fcc Pd (110) on top of orthorhombic LaOS (110) by r²SCAN+rVV10 -> shortest distance across 2.24 Å, interface dipole 1.49 eV
Bi₂InTe₄ (R3̄m, rhombohedral) by r²SCAN+rVV10 -> elastic constant (C11) 54.7 GPa, elastic constant (C12) 28.5 GPa, elastic constant (C13) 22.6 GPa, elastic constant (C33) 45.1 GPa, elastic constant (C44) 12.6 GPa, elastic constant (C14) -2.0 GPa
Tl₆SeI₄ (thallium selenoiodide) (P4/mnc, tetragonal), after r2SCAN+rVV10 structural relaxation by r²SCANh -> calculated band gap 2.13 eV; vs measured: band gap 1.86 eV (tetragonal, direct)
La2Rh3Cu7 (P2/m) by r2SCAN meta-GGA -> interband ε2 (0.5 eV) 46, interband ε2 (0.75 eV) 39, interband ε2 (1 eV) 38, interband ε2 (1.25 eV) 36, interband ε2 (1.5 eV) 35, interband ε2 (2 eV) 24
Sr3PtO4 (I4/mmm) by DFT (PBEsol) -> electron effective mass 0.79 electron masses
Cu₃Pd₂Sr₃ (Cmcm, orthorhombic) by r2SCAN meta-GGA -> unscreened plasma energy of free electrons 3.25 eV, least unscreened plasma energy over polarisations 2.84 eV, lowest plasmon 7.43 eV, plasmonic quality −ε1/ε2 at 633 nm 0.21, sunlight absorbed by an opaque piece 46 %, daylight through a 10 nm film 39 %
Au₂Ba (P6/mmm, hexagonal) by r2SCAN meta-GGA -> formation energy -0.82 eV per atom
Al₂HgSb₄Si (I4̄2m, tetragonal), temperature: 600, bands: hse06, carriers: electrons, doping: 19 by AMSET without the carriers' screening of phonons (r²SCAN's bands fitted to HSE06's, with spin-orbit coupling) -> share of polar phonons in the pure crystal's scattering of electrons at 600 K 83 %, rate at which polar phonons scatter electrons in the pure crystal at 600 K 17.1 per ps, conductivity with 10¹⁹ electrons per cm³ at 600 K by AMSET 528 S/cm, Seebeck coefficient with 10¹⁹ electrons per cm³ at 600 K by AMSET -243 μV/K
CuZn5 (Cm) by r2SCAN meta-GGA -> permittivity at 633 nm (ε1) -2.3, permittivity at 633 nm (ε2) 43
Ga₂La₃Pd₂ (Pbcm, orthorhombic) by r2SCAN meta-GGA -> calculated band gap 0.00 eV
GdO₆RuSr₂ (C2/m, monoclinic) by r2SCAN meta-GGA -> mean spins with what they induce (Gd) 6.96 μB, mean spins with what they induce (Ru) 2.89 μB
BaBi₂Mg₂ (P3̄m1, trigonal), n-type carriers by HSE06 + spin-orbit coupling -> highest power factor over relaxation time (600 K) 44 ×10¹⁰ W/(m K² s), highest power factor over relaxation time (900 K) 74 ×10¹⁰ W/(m K² s)
YbCl₂ (ytterbium(II) chloride) (Pnnm, orthorhombic) by DFT (PBEsol) -> volume 26.0 Å³ per atom; vs measured: YbCl2 (Pbca): volume 25.61 Å³/atom (diffraction)
CuAu-type In₀.₅Ga₀.₅As, complex formed by carbon at the arsenic position and carbon at the arsenic position (C_As–C_As), chemically ordered alloy by HSE06 hybrid DFT -> transition level above valence band (+2/-2) 0.45 eV, transition level below conduction band (+2/-2) 0.17 eV
SrRhF6 (R-3) by r2SCAN meta-GGA -> electrons per atom (filled shells, Rh 4d) 6.6, band centre from the valence band top (filled shells, Rh 4d) -3.32 eV, electrons per atom (filled shells, F 2p) 5.6, band centre from the valence band top (filled shells, F 2p) -3.64 eV
Zn (0001) in contact with Ta₃N₅ (110) (pseudobrookite structure) by r²SCAN+rVV10 (remark: this method failed its lab check) -> work of separation 0.88 J/m², work of adhesion (at most twice the metal's surface energy) 0.88 J/m²
rhombohedral barium titanate, fluorine at the oxygen position (F_O) by HSE06 hybrid DFT (remark: further charges may be stable) -> zero phonon line (hole capture at charge 0) 3.47 eV, relaxation energy (hole capture at charge 0) 1.12 eV, mean phonon energy (hole capture at charge 0) 76 meV, lower bound on the Huang Rhys factor (hole capture at charge 0) 14.7, classical barrier to nonradiative capture (hole capture at charge 0) 1.23 eV, emission peak if radiative (hole capture at charge 0) 2.35 eV
Be₂₂W (Fd3̄m, cubic), (111)-oriented surface, outermost layer 6 Be, subsurface 3 Be by r2SCAN meta-GGA -> work function 4.67 eV
As₂BK₃ (C2/c, monoclinic), interstitial arsenic (Asᵢ) by r²SCAN+rVV10 with HSE06 band edges (remark: further charges may be stable) -> zero phonon line (electron capture at charge 0) 0.68 eV, relaxation energy (electron capture at charge 0) 0.37 eV, mean phonon energy (electron capture at charge 0) 32 meV, lower bound on the Huang Rhys factor (electron capture at charge 0) 11.3, classical barrier to nonradiative capture (electron capture at charge 0) 0.06 eV
ordered ZnS₀.₅Se₀.₅ (I4̄2d, tetragonal), (110)-plane biaxial strain: +1%, cell clamped out of plane by r2SCAN meta-GGA -> lowest optical phonon at the zone centre (negative if imaginary) 80.74 cm⁻¹
Au (111) in contact with Sn-terminated SrSnO₃ (010) (orthorhombic perovskite structure) by r²SCAN+rVV10 -> spacing 2.27 Å
Ba2CuTaO6 (Fm-3m) by r²SCAN shifted to the HSE06 gap -> direct absorption at 589 nm 2.6 per μm, efficiency of an ideal solar cell 0.5 μm thick by direct absorption 19.6 %
BiCuO₃ (P2₁/c, monoclinic), absolute temperature 300 K by r2SCAN meta-GGA -> median speed (heat carriers along the best direction) 1.4 km/s, median lifetime (heat carriers along the best direction) 13 ps
YSnTe3 (C2/m) by HSE06 hybrid DFT -> calculated band gap with spin-orbit coupling 0.00 eV
CaEuPdPtGe6 (Amm2) by AM05+U+SOC -> magnetic moment 0.69 μB per atom
Al₈Mn₄U (I4/mmm, tetragonal) by r2SCAN meta-GGA -> mean Bader charge (U) 1.14 e, mean Bader charge (Mn) -0.97 e, mean Bader charge (Al) 0.34 e
Nb₂Ta₂Zr (R3̄m, rhombohedral) by r2SCAN meta-GGA -> elastic constant (C11) 209 GPa, elastic constant (C12) 128 GPa, elastic constant (C13) 144 GPa, elastic constant (C33) 192 GPa, elastic constant (C44) 36.5 GPa, elastic constant (C14) 0.0 GPa
Ni2SiO4 (Fd-3m), -0.5% uniaxial strain along [111] by r2SCAN meta-GGA -> hole mass (harmonic mean over directions) 1.354 m_e, largest spin moment on one atom 1.663 μB, energy relative to the unstrained cell 0.236 meV/atom, uniaxial stress, positive in tension -1.352 GPa; vs measured: unstrained Ni2SiO4 (Pnma): ordered moment 2.03 μB (for Ni, 2 K, neutron powder diffraction)
AsC₂SbZr₄ (P6̄m2, hexagonal) by HSE06 hybrid DFT (remark: doubtful: the average over energy may be far from the value at the Fermi level itself, and can even change the other way) -> density of states within about 0.2 eV of the Fermi level 0.454 states/eV per atom
(ScₓGd₁₋ₓ)₂O₃ (x = 0.75) (Ia3̄, cubic), substitutionally disordered alloy by r2SCAN meta-GGA -> formation energy -3.79 eV per atom
Ag₃Cl₆I₂Tc (C2/m, monoclinic) by r²SCAN+rVV10 -> states at the Fermi level 0.36 per eV per atom
PtGa (P213), (210) surface, ending in PtGa over PtGa and PtGa by r2SCAN meta-GGA -> work function 4.85 eV